Compound, Symmetry, System, Functional, Remark, Result, measured
filled skutterudite LaRu4Sb12, -, -, r²SCAN+D3, -, second-order elastic constant C33 218 GPa; second-order elastic constant C44 46.2 GPa; second-order elastic constant C66 46.2 GPa, -
La3Ni2Rh2Ge4, Immm, -, r²SCAN, -, mean La Bader volume 21.6 Å^3; mean Rh Bader volume 18.8 Å^3; mean Ni Bader volume 18.2 Å^3; mean Ge Bader volume 20.0 Å^3, -
rhombohedral IrMgO6Sr3, "R-3c, no. 167", -, r²SCAN shifted to the HSE06 gap, -, ordinary refractive index at 589 nm 1.42; RI at 589 nm (along c) 0.44, -
monoclinic ordered Hg0.5Cd0.5O, "C2/m, no. 12", -, r²SCAN, -, atomic volume 16 A^3/atom, volume = 15.04 Å³/atom (diffraction)
triclinic FeMoO7V, "P-1, no. 2", -, r²SCAN+U, -, one-dimensional rms displacement of Fe atoms at 0 K 0.041 Å; one-dimensional rms displacement of V atoms at 0 K 0.038 Å; one-dimensional rms displacement of Mo atoms at 0 K 0.038 Å; one-dimensional rms displacement of O atoms at 0 K 0.067 Å, -
Fm-3m ThSe(100) on P-3m1 Hf2N2S(0001), -, -, r²SCAN+rVV10 with HSE06 band edges, this method failed a lab check: a barrier's change between two metals on one substrate, n-SBH -0.13 eV; p-SBH 1.88 eV, -
rhombohedral Ba3IrO6Y, "R-3c, no. 167", holes, HSE06 with spin–orbit coupling, "The holes are so heavy that they may hop rather than move in bands, which the calculation assumes", Seebeck coefficient at 900 K and a carrier concentration of 1e+18 cm⁻³ 793 μV/K; Seebeck coefficient at 900 K and a carrier concentration of 1e+19 cm⁻³ 594 μV/K; Seebeck coefficient at 900 K and a carrier concentration of 1e+20 cm⁻³ 395 μV/K; Seebeck coefficient at 900 K and a carrier concentration of 1e+21 cm⁻³ 191 μV/K, -
Y3Au4Si4, Immm, -, r²SCAN, -, DOS(EF) 0.31 per eV per atom, -